Computed values

* CoPt2Zn (space group I4/mmm, #139): DFT (r2SCAN) shear modulus 74 GPa, Young's modulus 197 GPa
* Mo2SSe3 (space group P3m1, #156): HSE12 calculated smallest direct gap 1.677 eV
* Mg2GeSiP4 (space group I-4, #82): perturbation theory (r2SCAN) electronic permittivity, as AMSET was given it 8.1
* In3C2 (space group P-1, #2): DFT (r2SCAN) net moment 0.00 μB per atom
* PdPt3Cu2 (space group Fddd, #70): DFT (r2SCAN) permittivity at 633 nm (ε1) -16, permittivity at 633 nm (ε2) 23
* SrSi6N8 (space group Imm2, #44), V_Si center, Wyckoff position 4d (0, 0.37, 0.49): r2SCAN with HSE06 band edges unpaired electrons (charge +2) 0.00, unpaired electrons (charge +1) 1, unpaired electrons (charge 0) 2, unpaired electrons (charge -1) 1, unpaired electrons (charge -2) 0.00, unpaired electrons (charge -3) 1
* ZnIn2Se4(100)/LaSF(001) heterointerface: r2SCAN+rVV10 with HSE06 band edges valence offset (film less substrate) -0.08 eV, conduction offset (film less substrate) -0.61 eV
* CoPt2Ni (space group P2/m, #10), biaxially strained by +1.2% in the (001) plane: SevenNet-l3i5 (machine-learned potential) lowest optical phonon at the zone centre (negative if imaginary) 41.82 cm⁻¹
* PtTeS/MoSSe heterobilayer: r2SCAN+rVV10 with HSE06 band edges (remark: this method failed a lab check: barrier for holes) hole barrier from the lower sheet into the upper 0.734 eV
* TlNdAg2S3 (space group Pnma, #62): DFT (r2SCAN) nearest neighbours (Ag–S) 2.53 Å, nearest neighbours (Nd–S) 2.83 Å, nearest neighbours (Tl–S) 3.18 Å
* Ba2Cu2ZrSe5 (space group C2/m, #12): r2SCAN+rVV10 bulk over shear modulus 1.83, longitudinal sound speed 3.94 km/s, transverse sound speed 2.22 km/s, mean sound speed 2.47 km/s, Debye temperature 252 K, minimum lattice thermal conductivity 0.55 W/(m K)
* La2IrIn8 (space group P4/mmm, #123), +1% [110] uniaxial strain: DFT (r2SCAN) volume 25.4 Å³ per atom [experiment: unstrained La2IrIn8 (P4/mmm): volume = 24.79 Å³/atom (293 K, diffraction)]
* LiIrBi2O6 (space group R3, #146), neutral O_i center, calculated in a cell of 30 atoms: hybrid DFT (HSE06) density of states within about 0.4 eV of the Fermi level 0.260 states/eV per atom
* IrAsSe (space group Pca21): r2SCAN + spin-orbit coupling undoped conductivity over relaxation time (a, 900 K) 0.0018 ×10¹⁸ per Ω m s, undoped conductivity over relaxation time (b, 900 K) 0.0016 ×10¹⁸ per Ω m s, undoped conductivity over relaxation time (c, 900 K) 0.0019 ×10¹⁸ per Ω m s
* NaCa2IO6 (space group P21/c), Mg on Na's site, in equilibrium with the phases into which the crystal would decompose: r2SCAN with HSE06 band edges formation energy with Fermi level in mid gap 0.92 eV
* Co2InGe (space group Fm-3m, #225): DFT (r2SCAN) (remark: doubtful) Poisson's ratio (Hill average) 0.461
* La3(BO3)S3 (space group P-1, #2): DFT (r2SCAN) electron density of states mass 1.3 m_e, effective density of conduction states at 300 K 3.6e+19 per cm³, distance to the next conduction band 0.50 eV, hole mass 1.3 m_e, hole density of states mass 1.4 m_e, effective density of valence states at 300 K 4e+19 per cm³
* Ga2F3 (space group C2/m, #12), under 16 GPa: DFT (r2SCAN) volume 11.5 Å³ per atom
* HfTiSe2Te2 (space group P3m1, #156): vdW-DF3-opt2 energy of formation -1.03 eV per atom
* ScMo2C2H (space group P-3m1, #164), spin-orbit: if heavy: r2SCAN with the coupling to phonons Sommerfeld coefficient γ in r2SCAN, with any correction for spin-orbit coupling 10.34 mJ/(mol K²)
* BaCa2MgSi2O8 (space group P-3, #147), V_Mg center: r2SCAN with HSE06 band edges emission width at 300 K (electron capture at charge -1) 0.83 eV
* Y2Ga9Al (space group P4/mmm): DFT (r2SCAN) states at the Fermi level per eV per atom of its element (Y 4d) 0.42, states at the Fermi level per eV per atom of its element (Ga 4s) 0.10, states at the Fermi level per eV per atom of its element (Ga 4p) 0.27, states at the Fermi level per eV per atom of its element (Al 3p) 0.12
* Zn30SiTe29 (space group P1, #1): DFT (r2SCAN) energy above competing phases 40 meV/atom, states at Fermi level 0.11 per eV per atom
* YScSe3 (space group R3, #146), at a temperature of 600 K: r2SCAN+rVV10 cubic forces at classical thermal displacements percent of harmonic 26, four phonon percent of heat carrying phonons scattering 8, tunnelling percent of conductivity 14
* TiSe (titanium monoselenide) (space group P-6m2, #187): DFT (r2SCAN) nearest neighbours (Ti–Se) 2.60 Å
* WCoP (space group Pnma, #62): DFT (r2SCAN) states at the Fermi level per eV per atom of its element (W 5d) 0.51, states at the Fermi level per eV per atom of its element (Co 3d) 0.50, states at the Fermi level per eV per atom of its element (P 3p) 0.057
* Rh3NiAl4 (space group P4/mmm), neutral Rh-on-Al antisite (8-fold site), 32-atom cell, from the pure elements: PET-OMat-S (machine-learned potential) defect formation energy 2.79 eV
* CaGa5 (space group I4/mmm, #139): DFT (r2SCAN) field gradient Vzz (Ca) 0.15 ×10²¹ V/m², field gradient's asymmetry (Ca) 0.00, quadrupole coupling size (Ca) 0.149 MHz, highest NQR line (Ca) 0.032 MHz
* Mg(HSO4)2 (magnesium hydrogen sulfate) (space group P2_1/c, #14): DFT (r2SCAN) calculated band gap 6.72 eV
* Ba3Ir(CN)3 (space group P6_3/m, #176), V_Ir center: DD-RSH-CAM transition level above valence band (+3/+2) 0.16 eV, transition level below conduction band (+3/+2) 1.33 eV, transition level above valence band (+2/+1) 0.76 eV, transition level below conduction band (+2/+1) 0.73 eV
* TaNb2W2 (space group Cmcm, #63): DFT-PBEsol net moment 0.00 μB per atom
* AuIn (space group Pnma): DFT (r2SCAN) field gradient Vzz (In) -3.74 ×10²¹ V/m², field gradient's asymmetry (In) 0.19, quadrupole coupling size (In) 69.8 MHz, highest NQR line (In) 11.6 MHz